{"compound": "BaMoO4", "space_group": "P21/m", "measured": "BaMoO4 (scheelite, tetragonal, I41/a): formation enthalpy = -1548 kJ/mol (powder, 298.15 K, solution calorimetry)", "method": "r2SCAN", "E_form [eV atom⁻¹]": -2.7}
{"compound": "SnGeS2", "space_group": "P21/m", "method": "r2SCAN+rVV10", "b-axis hole effective mass [m₀]": 0.41, "[101] hole mass [m₀]": 0.76, "hole effective mass at 22° from the a axis [m₀]": 1.1}
{"compound": "CaPd2Cu3", "space_group": "P6/mmm", "method": "r2SCAN", "absorption cross section per particle volume (C_abs/V) for a small sphere immersed in water, 400 to 700 nm [μm²/μm³]": 22, "absorption cross section per particle volume (C_abs/V) for a small sphere immersed in water, 700 to 1350 nm [μm²/μm³]": 6.6}
{"compound": "MoPt2-type Ni₂Cr", "space_group": "Immm, No. 71", "method": "OFR2", "electronic DOS in a window of about ±0.2 eV centered on the Fermi energy [states/eV per atom]": 0.932, "average electron speed at the Fermi level [10⁵ m/s]": 2.848}
{"compound": "ScSr₃As₃", "space_group": "Pnma, No. 62", "method": "r2SCAN", "mean atomic volume [Å³ per atom]": 30}
{"compound": "1L phosphorene contacted by ZrSiSe", "method": "r2SCAN+rVV10", "unrelaxed work of adhesion [J m-2]": 0.304, "interlayer distance [Å]": 3.41, "contact work function [eV]": 4.90, "shift of the vacuum level caused by the 2D overlayer [eV]": -0.00595}
{"compound": "MnNiF6", "space_group": "R-3", "method": "HSE06", "E_form [eV atom⁻¹]": -2.5}
{"compound": "AgBaSi", "space_group": "Immm, No. 71", "method": "PBEsol", "E_form [eV atom⁻¹]": -0.4}